Computed values

formula	space group	case	functional	remark	result	lab value
tetragonal Mg2CdZnO4	I-42m, no. 121	-	PET-OMat-S (machine-learned potential)	-	lowest optical phonon at the zone centre (negative if imaginary) 124.2 cm⁻¹	-
MgVCl6	R-3	on the lattice of MgCrCl6	DFT-PBEsol	-	lowest optical phonon at the zone centre (negative if imaginary) 105.9 cm⁻¹	-
tetragonal iron diantimonide	I4/mcm, no. 140	-	DFT-HSE06	doubtful	lowest optical phonon at the zone centre (negative if imaginary) 34.51 cm⁻¹	-
trigonal Zr2N	P-3m1, no. 164	-	HSE12s	-	lowest optical phonon at the zone centre (negative if imaginary) 161.1 cm⁻¹	-
monoclinic Ga2Al2N3Sb	C2, no. 5	-	DFT-r2SCAN	-	lowest optical phonon at the zone centre (negative if imaginary) 120.8 cm⁻¹	-
monoclinic Cu2HgSiSeS2Te	Cm, no. 8	ε_[100] = -1%, uniaxial	DFT-PBEsol	-	lowest optical phonon at the zone centre (negative if imaginary) 25.25 cm⁻¹	-
cubic Zr2TiAl	Fm-3m, no. 225	-	PET-OMat-S (machine-learned potential)	-	lowest optical phonon at the zone centre (negative if imaginary) 146.6 cm⁻¹	-
rhombohedral LiSc4Ru2	R-3m, no. 166	-	HISS	-	lowest optical phonon at the zone centre (negative if imaginary) 95.77 cm⁻¹	-
Ga6Se5S	P3m1	+2.4% uniaxial strain along [1-100], other dimensions held	PET-OMAD-S+D3(BJ) (machine-learned potential)	-	lowest optical phonon at the zone centre (negative if imaginary) 19.70 cm⁻¹	-
rhombohedral MgCdZn2O4	R3m, no. 160	-	SevenNet-l3i5 (machine-learned potential)	-	lowest optical phonon at the zone centre (negative if imaginary) 46.45 cm⁻¹	-
BaPdH6	R-3m	-	PBEsol+SOC	-	lowest optical phonon at the zone centre (negative if imaginary) 81.36 cm⁻¹	-
SnGe7C4	P3m1	+0.5% uniaxial strain along [11-20]	DFT-r2SCAN	-	lowest optical phonon at the zone centre (negative if imaginary) 45.53 cm⁻¹	-
cristobalite-type germania	P41212, no. 92	+3% biaxial strain parallel to (110), zero out-of-plane strain	DFT-r2SCAN	-	lowest optical phonon at the zone centre (negative if imaginary) 65.36 cm⁻¹; mean electronic relative permittivity 2.687; long-wavelength refractive index (mean over directions) 1.639	unstrained GeO2 (P42/mnm): electronic permittivity = 4.4 (along c); unstrained GeO2 (amorphous): refractive index = 1.607 (at 589 nm)
orthorhombic InGaS3	Cmc21, no. 36	ε_[100] = -3%, uniaxial	MACE-MPA-0+D3(BJ) (machine-learned potential)	-	lowest optical phonon at the zone centre (negative if imaginary) 44.93 cm⁻¹	-
WC-type zirconium monotelluride	-	uniaxial [11-20] strain of +1.5%, laterally clamped	CHGNet 0.3.0 (machine-learned potential)	doubtful: it relaxed to a cell whose proportions differ from the given one's by over 8%	lowest optical phonon at the zone centre (negative if imaginary) 116.4 cm⁻¹	-
In3Al3NP5	P3m1	-	GFN1-xTB (tight binding)	-	lowest optical phonon at the zone centre (negative if imaginary) 29.73 cm⁻¹	-
tetragonal CsZn4P2As	P4/mmm, no. 123	-	MACE-MPA-0 (machine-learned potential)	-	lowest optical phonon at the zone centre (negative if imaginary) 42.54 cm⁻¹	-
orthorhombic nickel germanide	Pnma, no. 62	-3% biaxial strain parallel to (001), zero out-of-plane strain	MACE-MPA-0 (machine-learned potential)	-	lowest optical phonon at the zone centre (negative if imaginary) 100.7 cm⁻¹	-
BaMg2AuZn	I4mm	-	DFT-PBEsol	-	lowest optical phonon at the zone centre (negative if imaginary) 72.52 cm⁻¹	-
monoclinic Pb4Se2STe	Cm, no. 8	-	PET-MAD-S 1.6 (machine-learned potential)	-	lowest optical phonon at the zone centre (negative if imaginary) 26.66 cm⁻¹	-
FeSi2	P4/mmm	-2.4% biaxial strain in the (001) plane, other dimensions held	PET-OMat-S (machine-learned potential)	-	lowest optical phonon at the zone centre (negative if imaginary) 226.2 cm⁻¹	-
MgZn5O6	P3m1	-	DFT-PBEsol	-	lowest optical phonon at the zone centre (negative if imaginary) 51.20 cm⁻¹	-
rhombohedral ScCa2BiO6	R3, no. 146	-	DFT-PBEsol	-	lowest optical phonon at the zone centre (negative if imaginary) 169.5 cm⁻¹; mean electronic relative permittivity 4.938; long-wavelength refractive index (mean over directions) 2.222; birefringence (extraordinary less ordinary index) -0.029	-
trigonal MgBePH	P3m1, no. 156	-	DFT-PBEsol	-	lowest optical phonon at the zone centre (negative if imaginary) 175.0 cm⁻¹	-